Within BEEF-vdW, Ag2EuGa2 (I4/mmm) is found to have a volume of 22.3 Å³/atom.

Br4Gd3NpO4 (Amm2) was studied in r²SCAN+rVV10, where its volume equals 20.3 Å³/atom.

Within BEEF-vdW, MoPt2-type Ni2V is found to have a volume of 11.6 Å³/atom. Measurements on it find a volume of 11.57 Å³/atom (diffraction).

Within PET-MAD-S 1.6 (machine-learned potential), AlSe4W (C2/m) is found to have a volume of 21.7 Å³/atom.

Within PBEsol+D3, Br4Cu2KLi (I222) ([010] axis strained uniaxially by +0.5%) is found to have a volume of 24.4 Å³/atom.

Within r²SCAN+rVV10, C3H7N3O4S (P21/c) is found to have a volume of 9.0 Å³/atom. As measured, it has a volume of 9.39 Å³/atom (130 K, diffraction).

lanthanum zinc titanate (La2ZnTiO6) (R-3) was studied in HSE06, where its volume equals 12.3 Å³/atom. Experiment gives La2ZnTiO6 (P21/c) a volume of 12.33 Å³/atom (diffraction).

Within PET-OMat-S (machine-learned potential), GaIn3Se2Y4 (Pm) ([010] axis strained uniaxially by +2.4%) is found to have a volume of 25.6 Å³/atom.

PtSr2Zn3 (Fmmm) was studied in r2SCAN, where its volume equals 24.1 Å³/atom.

AuZn5 (P-62m) was studied in MS-B86bl, where its volume equals 14.6 Å³/atom.

Within r2SCAN, SmPtSi (I41md) is found to have a volume of 20.8 Å³/atom.

C20H17NO8S2 (P1) was studied in r²SCAN+rVV10, where its volume equals 10.3 Å³/atom. In the lab, it shows a volume of 11.26 Å³/atom (294 K, diffraction).

AuMg4Pd3 (R-3m) was studied in optB88-vdW, where its volume equals 16.6 Å³/atom.

Within r2SCAN, HN2Nb2Sc (P-3m1) is found to have a volume of 10.6 Å³/atom.

Within PBEsol, As3Ga5In2P4 (Cm) is found to have a volume of 22.6 Å³/atom.

SnCd4Se2Te3 (R3m) was studied in PBEsol, where its volume equals 25.8 Å³/atom.